First-principles data

formula	symmetry	case	theory	remark	highest phonon wavenumber at q = 0 (without LO–TO splitting) [1/cm]	experimental value
RhNiAl2	P4/mmm, no. 123	-	GGA-PBEsol	without LO-TO splitting	402	-
AlB2-type NbB2	P6/mmm, no. 191	+1% isotropic strain within the (11-20) plane	r²SCAN	without LO-TO splitting	799	-
rock-salt RbBr	Fm-3m	-	GGA-PBEsol	without LO-TO splitting	86	RbBr (Fm-3m): highest zone-centre phonon 88 cm⁻¹ (film, far-infrared transmission)
AgGaGeSe4	I-4, no. 82	-	r²SCAN	without LO-TO splitting	277	-
zinc-blende BP	F-43m	-	LDA	without LO-TO splitting	817	highest zone-centre phonon 794 cm⁻¹ (zinc blende, 300 K, Raman scattering)
rock-salt CaS	Fm-3m	at 1 GPa	PET-OMAD-S (machine-learned potential)	without LO-TO splitting	237	CaS (Fm-3m) at ambient pressure: highest zone-centre phonon 232 cm⁻¹ (infrared spectroscopy)
Al3PSb2	I-4m2, no. 119	-	PET-OMAD-S (machine-learned potential)	without LO-TO splitting	378	-
RuRh	P-3m1, no. 164	-	r²SCAN	without LO-TO splitting	270	-
Ru3Pt	P-6m2	-	GGA-PBEsol	without LO-TO splitting	288	-
Tl2S	P31m, no. 157	-	r2SCAN+rVV10	without LO-TO splitting	178	-
TmAl3(BO3)4	R32, no. 155	-	r²SCAN	without LO-TO splitting	1349	-
half-Heusler HfPtGe	-	-	GGA-PBEsol	without LO-TO splitting	184	-
Ba2ScSbO6	Fm-3m, no. 225	-	r²SCAN	without LO-TO splitting	748	-
WVC2	P-4m2, no. 115	-	MACE-MPA-0 (machine-learned potential)	without LO-TO splitting	606	-
Ruddlesden-Popper Sr2HfO4	I4/mmm	-	HSE06	without LO-TO splitting	613	-
Pb2SeBr2	P-3m1, no. 164	-	r2SCAN+rVV10	without LO-TO splitting	143	-
wurtzite AlP	-	-	GGA-PBEsol	without LO-TO splitting	433	-
reidite-type HfSiO4	-	-	PET-OMAD-S (machine-learned potential)	without LO-TO splitting	876	HfSiO4 (I41/amd): highest zone-centre phonon 1018 cm⁻¹ (Raman spectroscopy)
Sb2AlP3	I-4m2	-	GGA-PBEsol	without LO-TO splitting	424	-
hexagonal HfB2	-	at 10 gigapascals	r²SCAN	without LO-TO splitting	854	-
B2 MgLa	-	+1% uniaxial strain parallel to [001]	LDA	without LO-TO splitting	208	-
CdGaSbS4	I-4, no. 82	-	r2SCAN+rVV10	without LO-TO splitting	353	-
GaBP2	P3m1, no. 156	-	LDA	without LO-TO splitting	716	-
LiSrIBr2	P6_3/mmc, no. 194	-	r²SCAN	without LO-TO splitting	291	-
LiPdAl2	Fm-3m, no. 225	-	GGA-PBEsol	without LO-TO splitting	434	-
KLaS2	R-3m, no. 166	ε_biax = +4.5% in the (0001) plane, all other strains zero	LDA	without LO-TO splitting	222	-
rhombohedral KAsF6	R-3	-	r²SCAN	without LO-TO splitting	671	highest zone-centre phonon 703 cm⁻¹ (powder, infrared absorption)
Ti2InB	P6_3/mmc, no. 194	-	GGA-PBEsol	without LO-TO splitting	604	-
LiSbF6	R-3, no. 148	-	r²SCAN	without LO-TO splitting	644	-
Cd2ZnS2Se	I-4m2, no. 119	-	GGA-PBEsol	without LO-TO splitting	294	-
BaTi2SnO6	R3m, no. 160	-	r²SCAN	without LO-TO splitting	798	-
SrCN2	I4/mcm	-	r²SCAN	without LO-TO splitting	2024	-